Calculated properties

| crystal | space group | system | functional | remark | result | experimental value |
|---|---|---|---|---|---|---|
| Cs<sub>2</sub>ReFBr<sub>5</sub> | I4mm, tetragonal | (100) facet, 7.5 Å thick layer | r²SCAN | not the ground state | surface energy per unit area 0.10 J m-2 | - |
| CaNiSi<sub>2</sub>O<sub>6</sub> | C2/c, monoclinic | evaluated at temperature T = 600 K | r2SCAN+U | - | median heat-carrier MFP 9.6 nm; κ-weighted median phonon speed 3.8 km s⁻¹; median τ<sub>ph</sub> (heat carriers) 2.4 ps | - |
| BiFeO<sub>3</sub> | Pm, monoclinic | - | r2SCAN+U | - | energy above the hull (EAH) 9 meV/atom; ρ<sub>calc</sub> 7.66 g/cm^3; formation enthalpy with spin-orbit coupling -1.435 eV/atom | BiFeO3 (rhombohedral R3c): density = 8.33 g/cm³ (powder, X-ray density, XRD Rietveld) |
| YTaB<sub>4</sub> | P6/mmm, hexagonal | - | r²SCAN | metallic, and in good metals electrons carry most of the heat | electronic thermal conductivity from the Wiedemann–Franz law at 300 K 89 W/m-K; bulk modulus divided by modulus of rigidity 1.03; longitudinal sound velocity 7.98 km s⁻¹; shear wave velocity 5.19 km s⁻¹; average elastic wave velocity v<sub>m</sub> 5.69 km s⁻¹; Debye temperature θ<sub>D</sub> 778 K; κ<sub>min</sub> 2.2 W/m-K | - |
| YMg3Rh8 | R3m | - | r²SCAN | - | distance between nearest rhodium atoms 2.57 angstrom; nearest-neighbour bond length d(Mg–Rh) 2.93 angstrom; nearest-neighbour bond length d(Y–Rh) 3.03 angstrom | - |
| wolframite InNbO<sub>4</sub> | - | point defect Ti<sub>Nb</sub> | r2SCAN with HSE06 band edges | further charges may be stable | charge-state transition level (3+/+) referenced to the VBM 0.79 eV; charge-state transition level (3+/+) under the CBM 4.02 eV | - |
| SrNiZn<sub>2</sub> | R-3m, rhombohedral | - | r²SCAN | - | nearest-neighbour bond length d(Ni–Zn) 2.46 angstrom; nearest-neighbour bond length d(Sr–Zn) 3.13 angstrom | - |
| IrGa<sub>5</sub> | I4/mcm, tetragonal | - | r²SCAN | - | imaginary part of the interband dielectric function at 3 eV 27; imaginary part of the interband dielectric function at 5 eV 11 | - |
| BaAu<sub>2</sub>ZnIn | I-4m2, tetragonal | - | r²SCAN | - | CIELAB lightness L* 85; a* -3; colour coordinate b* 7; CIELAB chroma 8 | - |
| BaPt<sub>2</sub>Zn<sub>2</sub> | I4/mmm, tetragonal | - | r²SCAN | - | bulk elastic modulus 90 GPa | - |
| CoAs2 | P21/c | interstitial H | r2SCAN with HSE06 band edges | - | charge-state transition level (+/0) referenced to the VBM 0.27 eV; charge-state transition level (+/0) under the CBM 0.01 eV | - |
| MgPd2Zn2 | P4/mbm | - | r²SCAN | - | C<sub>abs</sub>/V of a small sphere in water (400–700 nm) 21 μm²/μm³; C<sub>abs</sub>/V of a small sphere in water (700–1350 nm) 6.4 μm²/μm³ | - |
| YF3 | Pnma | Hf migration by the interstitial mechanism, orthorhombic, charge +4 | r²SCAN | The lowest form's or the saddle's largest moves, in the smaller cell and then in HSE06, add up to over 0.8 Å, so HSE06's value is less sure | migration energy (E<sub>m</sub>) parallel to [0 1 0] 1.52 eV; E<sub>m</sub> (3D, upper bound) 1.88 eV | - |
| Pb<sub>6</sub>Sb<sub>6</sub>S<sub>17</sub> | P2<sub>1</sub>2<sub>1</sub>2, orthorhombic | - | HSE | - | calculated minimum direct energy gap 1.58 eV; calculated band gap in the presence of spin-orbit coupling 1.48 eV; calculated minimum vertical band gap in the presence of SOC 1.48 eV | - |
| TlIn<sub>4</sub>I<sub>5</sub> | R-3m, rhombohedral | - | r2SCAN+rVV10 shifted to the HSE06 gap | - | refractive index perpendicular to the c axis at 589 nm 3.08; c-axis refractive index at 589 nm 3.07 | - |
| Co<sub>2</sub>Si | Fm-3m, cubic | - | r²SCAN | - | average volume per atom 11.9 Å³ per atom | Co2Si (Pnma): volume = 10.89 Å³/atom (diffraction) |
| Si<sub>5</sub>C<sub>5</sub>H<sub>2</sub> | P-3m1, trigonal | - | r2SCAN+rVV10 | - | magnetic moment 0.00 Bohr magnetons per atom | - |
| C3H4CdIN3S | P21/c | - | r2SCAN+rVV10 | - | formation enthalpy -0.13 eV/atom | - |
| orthorhombic AgGaS<sub>2</sub> | - | - | r²SCAN | - | specific heat at constant volume at 298 K 0.376 J/g·K | - |
| Pb<sub>3</sub>(B<sub>3</sub>O<sub>7</sub>)(NO<sub>3</sub>) | Pnma, orthorhombic | - | r²SCAN | - | electron effective mass m<sub>n</sub>* (density of states) 6.3 m₀; conduction band effective density of states N<sub>c</sub> at 300 K 4e+20 per cm³; spacing of the two lowest CBs 0.00 eV; hole effective mass 7.2 m₀; density of states effective mass of holes 6.2 m₀; effective density of states in the valence band at 300 K 3.9e+20 per cm³ | - |
| 1T-HfS<sub>2</sub> | - | point defect W<sub>Hf</sub>, optimal growth conditions for forming the defect | r2SCAN+rVV10 with HSE06 band edges | - | defect formation energy of the 0 charge state for E<sub>F</sub> at the valence band edge 2.00 eV; defect formation energy of the -1 charge state for E<sub>F</sub> at the valence band edge 3.13 eV | - |
| Y6Sb2PTe3 | C2/m | - | r2SCAN+rVV10 | - | calculated band gap in the presence of spin-orbit coupling 0.00 eV | - |
| MnIrZnGa | F-43m | - | r²SCAN | - | nearest-neighbour bond length d(Ir–Zn) 2.62 angstrom; nearest-neighbour bond length d(Mn–Ga) 2.62 angstrom; nearest-neighbour bond length d(Mn–Zn) 2.62 angstrom | - |
| B1 PbTe | - | point defect Te<sub>Pb</sub> | r2SCAN+rVV10 with HSE06 band edges | further charges may be stable | charge-state transition level (2+/+) referenced to the VBM 0.52 eV; charge-state transition level (2+/+) under the CBM 0.62 eV; charge-state transition level (+/2−) referenced to the VBM 0.66 eV; charge-state transition level (+/2−) under the CBM 0.49 eV | - |
| FeIr<sub>3</sub>Al<sub>2</sub> | P4/mmm, tetragonal | - | r²SCAN | - | N(E<sub>F</sub>) 0.22 per eV per atom | - |
| BaMg<sub>2</sub>Ag | R3m, rhombohedral | - | r²SCAN | - | unscreened Drude plasma frequency ħω_p 4.29 eV; minimum unscreened plasma energy over polarizations 2.84 eV; first (lowest) plasmon energy 8.10 eV; plasmonic FOM (−Re ε/Im ε) at 633 nm 1.5; solar absorptance at zero transmittance 35 %; visible light transmittance of a 10 nm film 58 % | - |
| Ni2TiIn | P4/mmm | - | r²SCAN | - | N(E<sub>F</sub>) 0.50 per eV per atom | - |
| V<sub>3</sub>Zn<sub>4</sub> | P2<sub>1</sub>/m, monoclinic | - | r²SCAN | - | ω<sub>p</sub> 2.55 eV; Fermi-surface rms average of v<sub>F</sub> 2.90 ×10⁵ m/s; resistivity–mean free path product (ρλ) 23.6 ×10⁻¹⁶ Ω m²; smallest principal plasma frequency 2.02 eV; largest intraband plasma frequency 3.08 eV; product of bulk resistivity and mean free path (ρ<sub>0λ</sub>) along the optimal axis 16.2 ×10⁻¹⁶ Ω m² | - |
| Sc<sub>2</sub>MgZnGa<sub>2</sub> | P-6m2, hexagonal | - | r²SCAN | - | mean Bader charge on scandium atoms 1.41 e; mean Bader charge on magnesium atoms 1.44 e; mean Bader charge on zinc atoms -0.47 e; mean Bader charge on gallium atoms -1.90 e | - |
| β-Si<sub>3</sub>N<sub>4</sub> | - | H<sub>i</sub>-O<sub>i</sub> | r²SCAN | - | metastable charge-state transition level (+/0) referenced to the VBM 0.35 eV; metastable charge-state transition level (2−/3−) referenced to the VBM 3.63 eV | - |
| Y<sub>5</sub>Ru<sub>4</sub>Ga | P4/mmm, tetragonal | - | r²SCAN | - | ρ × λ (worst axis) 15.2 ×10⁻¹⁶ Ω m² | - |
| Bi2Nb3S6 | P63/mcm | - | r²SCAN | - | highest lattice vibrational frequency 426 cm-1; average phonon frequency 229 cm-1; Debye characteristic temperature from the first moment of the phonon spectrum 440 K; maximum phonon gap 55 cm-1; energy of zero-point lattice vibrations 42.6 meV/atom; specific heat at constant volume at 298 K 0.273 J/g·K | - |